Calculated properties

With r²SCAN, we obtain for MoHS (space group Pm, #6) a theoretical band gap of 0.0 eV.
With PBEsol, we obtain for Sc3Zr (space group P4/mmm, #123) a theoretical band gap of 0.0 eV.
With r2SCAN+D3(BJ), we obtain for Y6Rh2Al5ZnGe4 (space group Amm2, #38) a theoretical band gap of 0.0 eV.
Calculations on C5H14ClN3 (space group P2_1/c, #14) (under 4 GPa pressure) with optB88-vdW yield a theoretical band gap of 4.1 eV.
Calculations on HgVBr3 (space group P-1, #2) with r2SCAN+U+rVV10 yield a theoretical band gap of 0.0 eV.
Calculations on AcZn2PN4 (space group I-42m, #121) with HSE06 yield a theoretical band gap of 2.7 eV.
With PBEsol, we obtain for Nb3CrC4 (space group Pm-3m, #221) (ε_biax = -1% in the (001) plane) a theoretical band gap of 0.0 eV.
Calculations on Ag2InGaSe4 (space group I-4, #82) with HSE06+D3 yield a theoretical band gap of 1.3 eV. In experiments on AgGa0.5In0.5Se2 (alloy, I-42d), the band gap is 1.4 eV (optical transmission edge).
With HSE06, we obtain for Mn5Co6Si (space group Immm) a theoretical band gap of 0.0 eV.
With HSEsol, we obtain for CaBe2As2 (space group P-3m1, #164) a theoretical band gap of 1.2 eV.
Calculations on the (010) surface of Ga5AlP4As2 (space group Cm) (11.7 Å film) with HISS+SOC yield a theoretical band gap of 2.0 eV.
With r²SCAN, we obtain for WPd6Zn (space group P4/mmm, #123) a theoretical band gap of 0.0 eV.
With HSE06, we obtain for the (110) surface of RhNi4Al5 (space group P4/mmm) (6.1 Å film) a theoretical band gap of 0.0 eV.
With r²SCAN, we obtain for Sc3Hf2Zr (space group P2_1/m, #11) a theoretical band gap of 0.0 eV.
With HSE06, we obtain for MnCrO4 (space group Cmcm) a theoretical band gap of 1.4 eV.
With r2SCANh, we obtain for CuAu-ordered Ga0.5Al0.5As a theoretical band gap of 2.0 eV.
Calculations on Zr2V3W (space group R-3m) with HSE06 yield a theoretical band gap of 0.0 eV.
With HSE12s+SOC, we obtain for Hf2SbS (space group R3m, #160) a theoretical band gap of 0.0 eV.
Calculations on Gd(C6H4O3N)(SO4)·2H2O (space group P-1, #2) with HSE06 yield a theoretical band gap of 4.0 eV.
Calculations on Ca3PF3 (space group P2_1/m, #11) with HSE06 yield a theoretical band gap of 1.7 eV.
Calculations on zinc-blende CdTe with GW (G0W0@r2SCAN) yield a theoretical band gap of 1.8 eV. As measured, it has a band gap of 1.5 eV (sphalerite, at Γ).
Calculations on ordered Sn0.5Ge0.5S2 (space group I-4, #82) (ε_biax = +1.5% in the (100) plane) with HSE06 yield a theoretical band gap of 3.3 eV.
Calculations on PdNb2Te4Se2 (space group Cm, #8) with HISS yield a theoretical band gap of 0.0 eV.
Calculations on chalcopyrite AgInS2 (applied [100]–[001] shear of +4.5%) with HSE06 yield a theoretical band gap of 1.5 eV. As measured, unstrained AgInS2 (chalcopyrite, I-42d) has a band gap of 1.9 eV (298 K, low-temperature form).
Calculations on MgTaCu2 (space group Pmmm) with MS-B86bl yield a theoretical band gap of 0.0 eV.
With HSE06, we obtain for C10H10ClNO3 (space group P2_1, #4) a theoretical band gap of 4.5 eV.
With HSE06, we obtain for SrAlB3O7 (space group Cmme, #67) a theoretical band gap of 7.4 eV.
Calculations on BaPtO3 (space group Cmcm, #63) with QSGW yield a theoretical band gap of 3.0 eV.
With r2SCAN+rVV10, we obtain for InSn2Se3 (space group I4/mmm, #139) a theoretical band gap of 0.0 eV.
With r2SCAN+rVV10, we obtain for delafossite AgScO2 (space group R-3m, #166) a theoretical band gap of 2.5 eV. In the lab, AgScO2 (R-3m) shows an optical gap of 3.8 eV (powder, diffuse reflectance).
With r²SCAN, we obtain for YHfSb (space group P4/nmm, #129) a theoretical band gap of 0.0 eV.
Calculations on the (001) surface of HfZrCuSi4 (space group Cmcm, #63) (film thickness 7.3 Å) with PBEsol yield a theoretical band gap of 0.0 eV.